First-principles data

zinc-blende ZnSe (F-43m), at 1 GPa | PBEsol | αV/3 (300 K): 6.116 ppm/K | Grüneisen γ(300 K): 0.727 | Cp(300 K): 47.36 J/(mol K) | entropy at 298.15 K: 71.94 J/(mol K) [expt.: ZnSe (F-43m) at ambient pressure: linear thermal expansion coefficient = 7.7 10⁻⁶/K, Grüneisen parameter = 0.75 (high-temperature value, thermal expansion), heat capacity = 50.6 J/(mol K) (300 K), standard entropy = 16.8 cal/(mol K) (298 K)]
half-Heusler ScPdSb (F-43m) | PBEsol | αV/3 (300 K): 9.560 ppm/K | Grüneisen γ(300 K): 1.699 | Cp(300 K): 71.85 J/(mol K) | entropy at 298.15 K: 100.77 J/(mol K)
AlB2-type MgB2 | PBEsol | αV/3 (300 K): 8.086 ppm/K | Grüneisen γ(300 K): 1.259 | Cp(300 K): 49.20 J/(mol K) | entropy at 298.15 K: 33.87 J/(mol K) [expt.: linear thermal expansion coefficient = 8.1 10⁻⁶/K, heat capacity = 11.43 cal/(mol K) (293 K), standard entropy = 8.6 cal/(mol K) (298 K)]
CsCl-type YZn | PET-OMAD-S (machine-learned potential) | αV/3 (300 K): 13.26 ppm/K | Grüneisen γ(300 K): 1.275 | Cp(300 K): 49.36 J/(mol K) | entropy at 298.15 K: 84.90 J/(mol K)
rocksalt ScAs | PBEsol | αV/3 (300 K): 10.38 ppm/K | Grüneisen γ(300 K): 1.487 | Cp(300 K): 47.22 J/(mol K) | entropy at 298.15 K: 59.38 J/(mol K)
trigonal Sc3PtAu2 (P-3m1) | PBEsol | αV/3 (300 K): 14.39 ppm/K | Grüneisen γ(300 K): 2.504 | Cp(300 K): 151.50 J/(mol K) | entropy at 298.15 K: 274.14 J/(mol K)
CsCl-type PdCa (Pm-3m) | PET-OMAD-S (machine-learned potential) | αV/3 (300 K): 18.72 ppm/K | Grüneisen γ(300 K): 1.747 | Cp(300 K): 49.58 J/(mol K) | entropy at 298.15 K: 84.68 J/(mol K)
CsCl-type CoAl, at 9 GPa | PBEsol | αV/3 (300 K): 7.365 ppm/K | Grüneisen γ(300 K): 1.573 | Cp(300 K): 42.74 J/(mol K) | entropy at 298.15 K: 39.18 J/(mol K) [expt.: CoAl (cubic, Pm-3m) at ambient pressure: standard entropy = 54.4 J/(mol K) (298 K)]
NaCl-type BaSe | PBE | αV/3 (300 K): 15.48 ppm/K | Grüneisen γ(300 K): 1.516 | Cp(300 K): 50.06 J/(mol K) | entropy at 298.15 K: 93.52 J/(mol K) [expt.: standard entropy = 89.6 J/(mol K) (298 K)]
wurtzite MgO (P63mc) | PBEsol | αV/3 (300 K): 4.568 ppm/K | Grüneisen γ(300 K): 0.564 | Cp(300 K): 36.56 J/(mol K) | entropy at 298.15 K: 30.08 J/(mol K) [expt.: MgO (Fm-3m): linear thermal expansion coefficient = 13.5 10⁻⁶/K (mean value), standard entropy = 26.94 J/(mol K) (298.15 K); MgO (phase not stated): Grüneisen parameter = 1.54 (thermodynamic gamma), heat capacity = 37.4 J/(mol K) (273 to 373 K, mean over 32-212 F)]
halite (NaCl) | PBE | αV/3 (300 K): 41.15 ppm/K | Grüneisen γ(300 K): 1.706 | Cp(300 K): 51.06 J/(mol K) | entropy at 298.15 K: 74.32 J/(mol K) [expt.: linear thermal expansion coefficient = 40.4 10⁻⁶/K (295 K, compiled room-temperature measurements), Grüneisen parameter = 1.6, heat capacity = 50.51 J/(mol K) (298 K), standard entropy = 72.13 J/(mol K) (298.15 K)]
AlB2-type ScB2 (P6/mmm) | PET-OMAD-S (machine-learned potential) | αV/3 (300 K): 5.473 ppm/K | Grüneisen γ(300 K): 1.044 | Cp(300 K): 49.32 J/(mol K) | entropy at 298.15 K: 34.32 J/(mol K) [expt.: linear thermal expansion coefficient = 7.1 10⁻⁶/K (293 to 873 K, average over directions)]
cubic LiI (Fm-3m) | PBEsol | αV/3 (300 K): 46.43 ppm/K | Grüneisen γ(300 K): 2.047 | Cp(300 K): 51.90 J/(mol K) | entropy at 298.15 K: 82.88 J/(mol K) [expt.: linear thermal expansion coefficient = 59 10⁻⁶/K (295 K, compiled room-temperature measurements), Grüneisen parameter = 2.19 (NaCl structure, from thermal data), heat capacity = 51 J/(mol K) (298 K), standard entropy = 85.7 J/(mol K) (298 K)]
zinc-blende AlAs (F-43m) | PET-OMAD-S (machine-learned potential) | αV/3 (300 K): 3.910 ppm/K | Grüneisen γ(300 K): 0.492 | Cp(300 K): 44.38 J/(mol K) | entropy at 298.15 K: 56.24 J/(mol K) [expt.: linear thermal expansion coefficient = 5.2 10⁻⁶/K (300 K), Grüneisen parameter = 0.66 (high-temperature value, thermal expansion), heat capacity = 45.8 J/(mol K) (300 K), standard entropy = 60.2 J/(mol K) (cubic, 298 K)]
MgZnO2 (Cm) | PBEsol | αV/3 (300 K): 4.141 ppm/K | Grüneisen γ(300 K): 0.611 | Cp(300 K): 76.96 J/(mol K) | entropy at 298.15 K: 75.60 J/(mol K)
CsCl-type CsI (Pm-3m) | PET-OMAD-S (machine-learned potential) | αV/3 (300 K): 43.52 ppm/K | Grüneisen γ(300 K): 1.751 | Cp(300 K): 53.04 J/(mol K) | entropy at 298.15 K: 123.12 J/(mol K) [expt.: linear thermal expansion coefficient = 48 10⁻⁶/K (300 K), Grüneisen parameter = 2.01 (CsCl type, 270 K, thermal expansion), heat capacity = 51.87 J/(mol K) (298 K), standard entropy = 123.05 J/(mol K) (298.15 K)]